Calculated properties

- Fr2CuF5 (space group P4/mmm): DFT (r2SCAN) (remark: doubtful: the gap is so narrow that the bands may be crossed or inverted) calculated band gap 0.03 eV
- InB4PSb4 (space group I-4): evGW0@r²SCAN calculated band gap 1.23 eV
- MoO3 (space group P4mm): r²SCAN+rVV10 volume 14.0 Å³/atom [observed: MoO3 (Pnma): volume = 12.68 Å³/atom (diffraction)]
- AsAtO5 (space group Cc): DFT (r2SCAN) nearest neighbours (As–O) 1.68 Å, nearest neighbours (At–O) 1.88 Å
- PdAgAu (space group I4mm): DFT (r2SCAN) states at Fermi level with spin-orbit coupling 0.37 per eV per atom
- 4H-SiC (space group P63mc), Ru on C's site, site 2a at 0 0 0.19: DD-RSH-CAM transition level above valence band (-1/-2) 3.10 eV, transition level below conduction band (-1/-2) 0.26 eV
- La2SiTe (space group P6_3/mmc): r²SCAN+rVV10 wavelength (dip in reflectance) 580 nm, reflectance (dip in reflectance) 27 %
- Pt2CuAl3 (space group P-4m2), Pb atom occupying a Pt lattice site, substitution level 1/8: vdW-DF2 density of states within about 0.4 eV of the Fermi level 0.423 states/eV per atom
- hexagonal CrH (space group P63/mmc): RPBE isotropic shear modulus 153 GPa, isotropic Young's modulus 378 GPa, isotropic Poisson's ratio 0.233, elastic constant C11 413 GPa, elastic constant C12 158 GPa, elastic constant C13 133 GPa
- RhPd3Ge4 (space group Pm), neutral Rh vacancy, 32-atom cell, from the pure elements: hybrid DFT (HSE06) (remark: doubtful: it includes the strain energy of another functional's geometry) formation energy 2.38 eV
- CaMn2Si2C (space group P4/mmm): DFT (r2SCAN) unscreened plasma energy of free electrons 2.66 eV, least unscreened plasma energy over polarisations 1.62 eV, lowest plasmon 16.55 eV, plasmonic quality −ε1/ε2 at 633 nm 0.05, sunlight absorbed by an opaque piece 45 %, daylight through a 10 nm film 25 %
- C36H34CoN2O6 (space group P-1): r²SCAN+rVV10 shifted to the HSE06 gap refractive index at long wavelengths 1.79, electronic permittivity 3.19, refractive index at 589 nm 1.86, birefringence at long wavelengths 0.302, birefringence at 589 nm 0.405, Abbe number 12
- BaCo2Sb2 (space group I4/mmm), with the lattice vectors of BaRh2Sb2: hybrid DFT (HSE06) (remark: doubtful: the run may have ended in a false, metastable or unconverged electronic or spin state) lowest optical phonon at the zone centre (negative if imaginary) -450.9 cm⁻¹
- Y4GaSbS9 (space group Aea2): DFT (r2SCAN) quadrupole coupling size (Sb) 337 MHz, highest NQR line (Sb) 94.4 MHz
- NbRu2Ir (space group P4/mmm): DFT (r2SCAN) unscreened plasma energy of free electrons 7.32 eV, least unscreened plasma energy over polarisations 7.26 eV, lowest plasmon 10.09 eV, sunlight absorbed by an opaque piece 32 %, daylight through a 10 nm film 11 %, width of hyperbolic range 0.00 eV
- Na2CaVO(PO4)2 (space group Pnma), at T = 600 K: r²SCAN+U frequency below which heat is carried (50%) 71 cm-1, frequency below which heat is carried (90%) 236 cm-1